DFT results

GaAl3O6 in R-3, interstitial H, in the growth that favours it most
functional: r2SCAN with HSE06 band edges
defect formation energy at the valence band maximum (q = +1): -1.75 eV
defect formation energy at the valence band maximum (q = 0): 4.15 eV
defect formation energy at the valence band maximum (q = -1): 8.29 eV

Ag4CuF5 in I4/m
functional: HSE06
magnitude of the largest Cu magnetic moment within atomic spheres: 0.82 Bohr magnetons

MnTl2LiBr5 in Cmc21
functional: HSE06
theoretical minimum vertical gap between the valence and conduction bands: 3.72 eV
theoretical band-gap energy (incl. SOC): 2.97 eV

SnAl3Co4 in P4/mmm, with the lattice vectors of Co4Al3Ge
functional: PBEsol
⟨d_NN⟩: 2.437 Å
mean bond length between the Sn site and its 8 nearest neighbours: 2.573 Å

GaVO4 in Pnc2
functional: r²SCAN
hole–LO-phonon Fröhlich coupling α_h: 3.23
polaron binding energy for holes: 266 meV
mean LO phonon frequency ω_LO: 78 meV

AlPd3 in P63/mmc
functional: PBEsol
lowest zone-center optical phonon frequency (negative if imaginary): -81.39 cm-1

β-gallium sesquioxide, diffusion of interstitial F, q=-1
functional: CCSD(T) embedded in RPA+
remark: this method missed its lab check
activation energy for migration along [0 1 0]: 0.59 eV

monoclinic HfO2 in P21/c, Ti on Hf's site next to interstitial F
functional: HSE06
remark: the host may rearrange around Ti_Hf–F_i(0); Ti_Hf–F_i can rearrange into a lower defect; shallow levels aren't counted
max. stable charge state: 0 e

GaIr2MgSc4 in R-3m
functional: r²SCAN
interband imaginary permittivity ε″ at 3 eV: 12
interband imaginary permittivity ε″ at 5 eV: 12

GaCo2Ge in Fm-3m, (001) in-plane biaxial strain of +4.5%
functional: r²SCAN
remark: without LO-TO splitting
highest-frequency Γ mode without LO–TO splitting: 219 cm-1

NdP5 in P21/m, at 600 K
functional: r²SCAN
phonon thermal conductivity along the a axis: 2.3 W m⁻¹ K⁻¹
κ_ph ∥ b: 3.9 W m⁻¹ K⁻¹
LTC along the c-axis: 3.4 W m⁻¹ K⁻¹

ZB gallium monoarsenide, [111] axis strained uniaxially by +2.4%
functional: SG4
lowest zone-center optical phonon frequency (negative if imaginary): 254.2 cm-1

AlSc23Ba24O60 in Pm
functional: r²SCAN
cell volume per atom: 16 Å3/atom

NbAl3O7 in Pnma
functional: PBEsol
lowest zone-center optical phonon frequency (negative if imaginary): -49.39 cm-1
average high-frequency dielectric constant: 3.772
static refractive index n(0) averaged over directions: 1.942

Zr2NiPt in Amm2
functional: r²SCAN
average Bader volume of Zr: 14.1 Å³
average Bader volume of Ni: 18.9 Å³
average Bader volume of Pt: 24.8 Å³

strontium zirconium trioxide (SrZrO3) in Imma
functional: PBEsol
bulk modulus B: 159 GPa
lab value: SrZrO3 (Pnma): bulk modulus 157 GPa (powder, quoted from McKnight et al. and Knight and Bull)

ZnBeSe2 in I-42d
functional: r²SCAN
cell volume per atom: 20 Å3/atom

Sr4F9 in I4/mmm
functional: r2SCAN shifted to the HSE06 gap
theoretical absorption threshold measured from the band-gap energy: 0.07 eV
lowest photon energy with direct absorption coefficient α_dir ≥ 10 μm⁻¹: 1.92 eV
ideal solar conversion efficiency of a 0.5 micron thick PV cell without phonon-assisted absorption: 27.0 %

Cs3BiCl6 in C2/c
functional: HSE06
theoretical minimum vertical gap between the valence and conduction bands: 4.67 eV
theoretical band-gap energy (incl. SOC): 3.70 eV
theoretical direct band gap with SOC: 3.72 eV

CoMn in R-3m
functional: r²SCAN
wavelength at the reflectance minimum: 480 nm
reflectance at the dip: 52 %

HfMn6Ge6 in P6/mmm
functional: r²SCAN
u_rms,∥c(Hf, 298 K): 0.068 Å
√⟨u_⊥c²⟩ of Hf at 298 K: 0.070 Å
u_rms,∥c(Mn, 298 K): 0.063 Å
√⟨u_⊥c²⟩ of Mn at 298 K: 0.060 Å
u_rms,∥c(Ge, 298 K): 0.060 Å
√⟨u_⊥c²⟩ of Ge at 298 K: 0.075 Å

yttrium diselenide (YSe2) in P21/c
functional: HSE06 + spin-orbit coupling
intrinsic thermopower along the third most conductive direction at 300 K: -806 μV/K
intrinsic thermopower along the third most conductive direction at 600 K: -495 μV/K
intrinsic thermopower along the third most conductive direction at 900 K: -381 μV/K

Ga6IrRu5 in Immm
functional: r²SCAN
bulk modulus B: 230 GPa

GaPdLa in P-6m2, Al incorporated on the Ga sublattice, substituted fraction x = 1/12
functional: optB88-vdW
electronic density of states near the Fermi level (within about 0.4 eV): 0.768 states/eV per atom